{"formula": "CsAuS", "sg": "Cmcm", "xc": "r²SCAN", "magnetic moment [Bohr magnetons per atom]": 0.00}
{"formula": "NiCsO2", "sg": "C2/c", "xc": "r2SCAN+U", "magnetic moment [Bohr magnetons per atom]": 0.00}
{"formula": "Pd2RaGe", "sg": "R-3m", "xc": "r²SCAN", "magnetic moment [Bohr magnetons per atom]": 0.00}
{"formula": "VBr2", "sg": "Fd-3m", "xc": "r2SCAN+U+rVV10", "magnetic moment [Bohr magnetons per atom]": 0.00}
{"formula": "corundum-type Ta2Mg4O9", "xc": "r²SCAN", "magnetic moment [Bohr magnetons per atom]": 0.00}
{"formula": "OsFe3O8", "sg": "P-3m1", "xc": "r2SCAN+U", "magnetic moment [Bohr magnetons per atom]": 1.17}
{"formula": "Tc2CaP2", "sg": "I4/mmm", "xc": "PBEsol", "magnetic moment [Bohr magnetons per atom]": 0.00}
{"formula": "PbTl7Ba", "sg": "I4mm", "xc": "r²SCAN", "magnetic moment [Bohr magnetons per atom]": 0.00}
{"formula": "Nb3Hf4Lu3O20", "sg": "C2/c", "xc": "r2SCANh", "magnetic moment [Bohr magnetons per atom]": 0.00}
{"formula": "La3CaC", "sg": "Pm-3m", "xc": "r²SCAN", "magnetic moment [Bohr magnetons per atom]": 0.21}
{"formula": "YLiF4", "sg": "Cmcm", "xc": "r2SCAN0", "magnetic moment [Bohr magnetons per atom]": 0.00}
{"formula": "VAuS2", "sg": "P63/mmc", "xc": "r²SCAN", "magnetic moment [Bohr magnetons per atom]": 0.00}
{"formula": "Sr2FeNiO6", "sg": "P4/mmm", "xc": "PBE", "remark": "doubtful", "magnetic moment [Bohr magnetons per atom]": 0.38, "expt.": "SrFe0.5Ni0.5O3 (alloy, Pm-3m): saturation moment per atom = 0.36 μB (5 K, SQUID magnetometry)"}
{"formula": "ZnTh2As2O2", "sg": "P-4m2", "xc": "r²SCAN", "magnetic moment [Bohr magnetons per atom]": 0.00}
{"formula": "OsZnLaBaO6", "sg": "R3", "xc": "r²SCAN", "magnetic moment [Bohr magnetons per atom]": 0.00}
{"formula": "KBaRuO4", "sg": "I4mm", "xc": "r²SCAN", "magnetic moment [Bohr magnetons per atom]": 0.00}
{"formula": "PbP", "sg": "I4mm", "xc": "r²SCAN", "magnetic moment [Bohr magnetons per atom]": 0.00}
{"formula": "ThGe2O6", "sg": "P63/mcm", "xc": "r²SCAN", "magnetic moment [Bohr magnetons per atom]": 0.00}
{"formula": "Mn3Cd2Te5", "sg": "R3m", "xc": "r2SCAN+rVV10", "remark": "the magnetic order is undecided", "magnetic moment [Bohr magnetons per atom]": 0.00}
{"formula": "brucite MgO2H2", "sg": "P-3m1", "xc": "rVV10", "magnetic moment [Bohr magnetons per atom]": 0.00}
{"formula": "NbSnS2", "sg": "P-6m2", "xc": "r²SCAN", "magnetic moment [Bohr magnetons per atom]": 0.00}
{"formula": "Mg2RuH6", "sg": "R-3", "xc": "r²SCAN", "magnetic moment [Bohr magnetons per atom]": 0.00}
{"formula": "CuY2KS4", "sg": "Cmcm", "xc": "r2SCAN+rVV10", "magnetic moment [Bohr magnetons per atom]": 0.00}
{"formula": "InBr2", "sg": "I-4", "xc": "r²SCAN", "magnetic moment [Bohr magnetons per atom]": 0.00}
{"formula": "RhSBr", "sg": "Pmmn", "xc": "r2SCAN+rVV10", "magnetic moment [Bohr magnetons per atom]": 0.00}
{"formula": "MnLiTe2", "sg": "I-42d", "xc": "r²SCAN", "magnetic moment [Bohr magnetons per atom]": 1.00}
{"formula": "TiNbO4", "sg": "P-1", "xc": "r2SCAN+D4", "magnetic moment [Bohr magnetons per atom]": 0.00}
{"formula": "AlRu2Mg2", "sg": "I4/mmm", "xc": "r²SCAN", "remark": "the magnetic order is undecided", "magnetic moment [Bohr magnetons per atom]": 0.00}
{"formula": "Au2P3", "sg": "C2/m", "xc": "r²SCAN", "magnetic moment [Bohr magnetons per atom]": 0.00}
{"formula": "antifluorite Rb2S", "sg": "Fm-3m", "xc": "r²SCAN", "magnetic moment [Bohr magnetons per atom]": 0.00}
{"formula": "Cu2Ca2I", "sg": "P-6m2", "xc": "r²SCAN", "magnetic moment [Bohr magnetons per atom]": 0.00}
{"formula": "MnKSbO4", "sg": "P4/nmm", "xc": "r2SCAN+U", "magnetic moment [Bohr magnetons per atom]": 0.00}